Calculated properties

crystal, space group, method, remark, volume [Å³/atom], lab value
D03 triiron aluminide, -, DFT (r2SCAN), doubtful, 12.1, -
SrMgPd2Ge2, P-3m1, DFT (r2SCAN), -, 20.2, -
rhombohedral CsTlBa2Br6, "R3, rhombohedral", r2SCAN-L, -, 44.7, -
Mo3VSe4Te4, Pm, r2SCAN+rVV10, -, 23.3, -
tetragonal Tl4NpO5, "I4/m, tetragonal", r2SCAN+rVV10, -, 18.8, -
Pt2S2ClF3, P1, r2SCAN+rVV10, -, 18.2, -
monoclinic Tl2BaMnCl6, "P2_1/c, monoclinic", r2SCAN+U+rVV10, -, 29.3, -
trigonal Ge2As2Te5, "P-3m1, trigonal", r2SCAN+D4, -, 28.6, -
Ca2CuAl2Si3, P3m1, DFT-PBEsol, -, 20.2, -
L12 VRh3, -, hybrid DFT (HSE06), -, 13.2, volume 13.55 Å³/atom (diffraction)
orthorhombic CsErZnTe3, "Cmcm, orthorhombic", RPBE, -, 39.9, "volume 35.01 Å³/atom (153 K, diffraction)"
tetragonal HfPd2Ag, "P4/mmm, tetragonal", DFT (r2SCAN), -, 16.9, -